First-principles data

DFT-r2SCAN run on Y2TiRh5B2 (space group P4/mbm) finished: average imaginary part of the interband relative permittivity (800–2500 nm) = 33
DFT-r2SCAN run on Sc2Fe3Ru (space group P63/mmc) finished: bare conduction-electron plasma energy Ep = 2.50 eV, first (lowest) plasmon energy = 9.43 eV, quasi-static Q_LSPR (−ε1/ε2) at 633 nm = 0.14, αs (opaque sample) = 41 %, VLT (10 nm film) = 23 %, hyperbolic spectral bandwidth Δ(ħω) = 0.00 eV
r2SCAN+rVV10 with HSE06 band edges run on ZnCdMg2Se4 (space group I-42m, #121), vacancy on the Cd sublattice, in the growth regime where the defect forms most readily finished: ΔHf (EF = E_VBM + Eg/2) = 1.75 eV
PET-MAD-S 1.6 (machine-learned potential) run on Bi2RaO6 (space group P-31m, #162) finished: average volume per atom = 17.8 Å³/atom
DFT-r2SCAN run on triclinic WO3 (space group P-1, #2) finished: electron–LO-phonon coupling constant αe = 1.74, electron polaron stabilization energy = 144 meV, effective LO phonon energy ħω_LO = 81 meV
DFT-HSE06 run on CaCO3 (space group R3m) finished: computed band gap Eg = 6.15 eV
r2SCAN+rVV10 with HSE06 band edges run on monolayer h-BN on Zn(10-10) finished: n-type barrier height = 2.911 eV, p-type barrier height = 2.71 eV
DFT-r2SCAN run on Ag4PtPd (space group Pmmm, #47) finished: Fermi-level density of states g(EF) in the presence of SOC = 0.29 per eV per atom
DFT-r2SCAN run on Cu2S (space group P43212), self-trapped electron (remark: no self-trapped carrier was found) finished: self-trapping energy EST = 0.00 eV
r2SCAN+U run on CuH2Se2O6 (space group P21/c, #14) finished: magnetic moment = 0.00 μ_B/atom
DFT-r2SCAN run on RhNb3 (space group Pm-3n, #223), ε_biax = +2% in the (111) plane finished: average volume per atom = 17.4 Å³/atom; vs lab value: unstrained RhNb3 (Pm-3n): volume = 16.73 Å³/atom (diffraction)
r2SCAN+rVV10 run on H2I3 (space group Fdd2) finished: imaginary part of the interband dielectric function at 3 eV = 0.02, imaginary part of the interband dielectric function at 5 eV = 0.02
r2SCAN with HSE06 band edges run on beta-Mg2P2O7 (space group C2/m), C on O's site, site 2c at 0 0 0.5 finished: ε(−1/−2) − Ev = 4.47 eV, Ec − ε(−1/−2) = 3.03 eV
DFT-r2SCAN run on a-Co0.77Y0.23 (remark: a learned potential made the glass) finished: mass per unit volume = 7.20 g/cm3
DFT-HSE06 run on Ga3Al3Ru2Mn4 (space group I4/mmm, #139) (remark: doubtful: it relaxed to a cell whose proportions differ from the given one's by over 8%) finished: magnetic moment = 1.29 μ_B/atom
DFT-r2SCAN run on melt-quenched amorphous Te0.45Si0.25Se0.25Ge0.05 (remark: a learned potential made the glass) finished: DC dielectric constant = 10.8
r2SCAN+rVV10 run on AlAuSe2 (space group P21/m, #11) finished: DOS(EF) = 0.062 per eV per atom
DFT-r2SCAN run on Y2RhCuGa4 (space group Amm2) finished: second-order elastic constant C11 = 164 GPa, second-order elastic constant C12 = 101 GPa, second-order elastic constant C13 = 46.4 GPa, second-order elastic constant C22 = 178 GPa, second-order elastic constant C23 = 77.3 GPa, second-order elastic constant C33 = 155 GPa
DFT-r2SCAN run on Al2Zn3Sr3(010) slab (space group Cmcm, #63) finished: r²SCAN adsorption energy E_ads of molecularly adsorbed CH4 = -0.15 eV
DFT-HSE06 run on Sc2S3-type Lu2Se3 finished: computed smallest direct band-gap energy Eg,dir = 1.98 eV, computed Eg^SOC = 1.79 eV, computed smallest same-k valence-to-conduction gap with SOC = 1.81 eV
DFT-PBEsol run on LiNaCs2S2 (space group P-4m2, #115) finished: average volume per atom = 27.5 Å³/atom
r2SCAN + spin-orbit coupling run on rock-salt SnTe, conduction electrons (remark: The undoped crystal's own electrons and holes change the coefficient by 10 μV/K or more up to 10¹⁸ per cm³ at 300 K, up to 10¹⁹ at 600 K and up to 10²⁰ at 900 K, and the second set's often at heavier doping and lower temperature too. Those values, of which some even have their sign reversed, hang on the gap, and on giving electrons and holes the same relaxation time. r2SCAN usually makes a gap too narrow. HSE06 gives these bands a gap of 0.06 eV) finished: largest ratio of power factor to scattering time at 300 K = 49 ×10¹⁰ W/(m K² s), largest ratio of power factor to scattering time at 600 K = 180 ×10¹⁰ W/(m K² s), largest ratio of power factor to scattering time at 900 K = 360 ×10¹⁰ W/(m K² s)
a dielectric-dependent hybrid + spin-orbit coupling run on interface of β-(AlxGa1−x)2O3 (x = 0.625) with β-(AlxGa1−x)2O3 (x = 0.375) on a (001) β-Al0.75Ga1.25O3 substrate finished: conduction band discontinuity ΔEc (positive if higher in β-Al0.75Ga1.25O3) = -0.481 eV, computed band gap of β-Al1.25Ga0.75O3 = 6.570 eV, computed band gap of β-Al0.75Ga1.25O3 = 5.937 eV
r2SCAN+U run on VCrGa2O6 (space group R3, #146), at 300 kelvin finished: lattice thermal conductivity κL in the a direction = 8.8 W/m·K, b-direction phonon thermal conductivity kph = 8.8 W/m·K, lattice thermal conductivity along [001] = 10 W/m·K
DFT-r2SCAN run on MoWNb2 (space group F-43m, #216) finished: bare conduction-electron plasma energy Ep = 8.08 eV, first (lowest) plasmon energy = 11.28 eV, quasi-static Q_LSPR (−ε1/ε2) at 633 nm = 0.12, αs (opaque sample) = 32 %, VLT (10 nm film) = 17 %, average imaginary part of the interband relative permittivity (800–2500 nm) = 30
DFT-r2SCAN run on Ag5Au7 (space group C2/m) finished: imaginary part of the interband dielectric function at 3 eV = 6.0, imaginary part of the interband dielectric function at 5 eV = 4.4
DFT-r2SCAN run on Ta4FeS8(0001) slab (space group P63/mmc, #194), same facet, different termination finished: surface energy per unit area = 0.51 J/m^2
DFT-r2SCAN run on SrBa2O3 (space group Fddd, #70) finished: low-frequency dielectric constant = 37.7
DFT-r2SCAN run on ScCu3Ga2 (space group P6/mmm) (remark: the magnetic order is undecided) finished: maximum local moment m_max = 0.10 μ_B, saturation magnetic polarisation Js = 0.01 T, abs((N_↑ − N_↓)/(N_↑ + N_↓)) at EF = 14 %, energy advantage of parallel spin alignment over the best alternative arrangement = -2 meV per magnetic atom
DFT-r2SCAN run on Al4AgCs3O8 (space group Pca21, #29) finished: enthalpy of formation = -2.56 eV atom⁻¹
DFT-r2SCAN run on Ga5CoV (space group P4/mmm, #123) finished: DOS(EF) = 0.42 per eV per atom
DFT-PBEsol run on AlPt5 (space group P4/mmm, #123) finished: enthalpy of formation = -0.39 eV atom⁻¹